According to r²SCAN, Sn3Pt2NiSc3 (P-62m) has a reflectivity (450 nm) of 47 %, a reflectivity (550 nm) of 49 %, a reflectivity (633 nm) of 50 % and a reflectivity (650 nm) of 52 %.
According to r²SCAN, YLaSe3 (Pnma) (remark: without LO-TO splitting) has a highest optical phonon frequency at Γ of 209 cm-1.
In the lab, C2H7BaO8P (P21/c) shows a volume of 10.58 Å³/atom (293 K, diffraction). At the r2SCAN+rVV10 level, C2H7BaO8P (P21/c) shows a cell volume per atom of 10 Å^3/atom.
At the r2SCAN + SOC level, C6H4BrCu2N5 (Cc) (remark: The undoped crystal's own electrons and holes change the coefficient by 10 μV/K or more up to 10¹⁸ per cm³ at 900 K, and the second set's often at heavier doping and lower temperature too. Those values hang on the gap, and on giving electrons and holes the same relaxation time. r2SCAN usually makes a gap too narrow) shows an undoped Seebeck coefficient along the best-conducting direction at 600 K of -678 uV/K, an undoped Seebeck coefficient along the best-conducting direction at 900 K of -679 uV/K and an intrinsic thermopower along the second most conductive direction at 600 K of 554 uV/K.
At the r2SCAN+rVV10 level, As2O2Cl6 (P21/c) shows a C46 of -0.4 GPa.
At the r²SCAN level, Bi2ZnPd9 (P4/mmm) shows a Bi quadrupolar coupling magnitude of 34.2 MHz and a max. NQR freq. (Bi) of 5.70 MHz.
According to r²SCAN, L12 zirconium trialuminide (Pm-3m) (with the lattice vectors of ZrPt3) has a lowest optical-branch frequency at the BZ center (negative for an imaginary mode) of 236.1 cm-1.
According to r2SCAN+rVV10, MoMnSe4 (P-6m2) has an E above hull of 75 meV/atom, a cohesive energy per atom of 4.02 eV atom⁻¹ and a ρ of 6.24 g/cm³.
According to r²SCAN, a (0 1 0) slab of barium cuprate (Cmcm) (O termination above Ba) has a Δz of surface O (positive away from the slab center) of -0.03 Å.
At the r2SCAN+rVV10 level, Pb(001) on Ta-ended TaN(0001) (ε-TaN structure) shows an ideal work of separation of 2.97 J m⁻², an effective work of adhesion min(W_sep, 2γ_metal) of 0.93 J m⁻², a contact angle of 0 degrees and an interlayer distance at the interface of 2.08 Å.
According to r²SCAN, InIrTb (P-62m) has a width of the photon-energy range with hyperbolic dispersion of 0.00 eV and a mean imaginary dielectric constant ε₂ due to interband transitions at wavelengths of 800 to 2500 nm of 44.
According to SevenNet-0+D3(BJ) (machine-learned potential), In3PAs2 (I-4m2) has a bulk modulus of 56 GPa.
At the r2SCAN with HSE06 band edges level, an Al atom occupying a Si lattice site in high-pressure clinoenstatite (magnesium metasilicate) (optimal growth conditions for forming the defect) shows a defect formation energy ΔH_D,q (q = 0, E_F = E_V) of 1.89 eV and a defect formation energy ΔH_D,q (q = -1, E_F = E_V) of 3.46 eV.
At the r²SCAN level, a (10-11) slab of CuTi5Sb3 (P63/mcm) (half a plane of Ti2Cu termination above Sb) shows a work function Φ of 4.0 eV.
At the r2SCAN+rVV10 level, Bi2SnLa (P4/mmm) (remark: metallic, and in good metals electrons carry most of the heat) shows a Pugh's ductility index (B/G) of 4.03, a longitudinal wave velocity of 2.86 km/s, a S-wave velocity V_S of 1.24 km/s, a Debye-averaged speed of sound of 1.40 km/s, a Debye characteristic temperature of 134 K and a minimum lattice thermal conductivity of 0.31 W m⁻¹ K⁻¹.
At the r2SCAN+U level, BaTm2NiO5 (Immm) (at 300 K) shows a κ_ph of 3.5 W m⁻¹ K⁻¹, an isotope-pure lattice thermal conductivity (LTC) of 3.5 W m⁻¹ K⁻¹, a lattice thermal conductivity at a grain size of 100 nm of 2.8 W m⁻¹ K⁻¹, a lattice contribution to the thermal diffusivity of 1.3 mm²/s, a constant-volume volumetric heat capacity ρc_v of 2.62 MJ/(m³ K) and a mode-heat-capacity-weighted average anharmonic linewidth as a percentage of frequency of 4.8.
Experimentally, HfO2 (monoclinic, P21/c) has a formation enthalpy of -1113 kJ/mol, or -3.8457 eV/atom (298 K). According to r²SCAN, hafnium(IV) oxide (P21212) has a formation energy per atom of -3.7 eV atom⁻¹.
According to HSE06, SbO(SO4)F (P21/c) has a theoretical band gap of 4.8 eV.
According to r²SCAN, Sr2Pd4SnSi3 (P-4m2) has an elastic shear modulus of 37.5 GPa, an elastic modulus of 99.9 GPa, a Poisson's ratio (μ) of 0.33, a ρ of 6.81 g/cm³, a bulk modulus of elasticity of 98.8 GPa and a universal elastic anisotropy (A_U) of 0.46.
At the HSE06 level, M'-lutetium orthotantalate (P2/c) shows a theoretical band gap of 5.8 eV.
When BeTe (F-43m) is measured, the C11 is 89 GPa (film, Raman frequencies of folded acoustic phonons). At the r²SCAN level, B3 beryllium telluride shows a C11 of 102 GPa, a C12 of 38.5 GPa and a C44 of 52.5 GPa.
According to r2SCAN+rVV10, RbNpI4 (P-1) has a cohesive energy per atom of 3.39 eV atom⁻¹, a ρ of 4.80 g/cm³ and a formation energy with SOC of -1.406 eV atom⁻¹.
At the HSE06 level, a Be–vacancy defect pair (Be(Ga)–V(Ga)) in hexagonal gallium mononitride (remark: Be_Ga–v_Ga(+1) can rearrange into a lower defect; the host may rearrange around Be_Ga–v_Ga(+1); Be_Ga–v_Ga can rearrange into a lower defect) shows a pair binding energy (energy released on pairing) for (Be(Ga)–V(Ga))[+] from Be(Ga)[0] + V(Ga)[+] of 0.80 eV.
At the r²SCAN level, calcium gallium sulfide (Cccm) (300 K) shows an a-axis lattice thermal conductivity of 5.4 W m⁻¹ K⁻¹, a b-direction phonon thermal conductivity k_ph of 2.0 W m⁻¹ K⁻¹ and a lattice part of the thermal conductivity along c of 1.9 W m⁻¹ K⁻¹.
According to r2SCAN with the coupling to phonons, In7Mg2 (C2/m) (spin-orbit: if heavy) has a Sommerfeld coefficient γ (r2SCAN, SOC-corrected where applicable) of 14.55 mJ/(mol K²).
At the r²SCAN level, ZnInNb4C2 (P-6m2) shows a cell volume per atom of 15 Å^3/atom.
At the r²SCAN level, trifluoramine (P63mc) shows a cell volume per atom of 15 Å^3/atom.
According to SevenNet-0 (machine-learned potential), GaTi5 (Cmmm) (+3% strain along [001], no Poisson relaxation) (remark: doubtful: it relaxed to a cell whose proportions differ from the given one's by over 8%) has a lowest optical-branch frequency at the BZ center (negative for an imaginary mode) of 74.86 cm-1.
At the r²SCAN level, PdTaTi (P4/nmm) shows a reflectance trough wavelength of 740 nm and a minimum reflectance of the dip of 54 %.
According to r2SCAN+U, SrNiCo2F8 (P2/m) has a d_NN(Co–F) of 2.00 Å, a d_NN(Ni–F) of 2.00 Å and a d_NN(Sr–F) of 2.34 Å.
At the HSE06 + SOC level, GeSb4S7 (P21/m) shows a 900 K conductivity-to-relaxation-time ratio (undoped) of 0.00036 ×10¹⁸ per Ω m s.
According to r²SCAN, ScLaSrO4 (I4mm) has a conduction-band effective mass parallel to the ab plane of 0.69 m_e and an electron effective mass m_e* along the c direction of 1.0 m_e.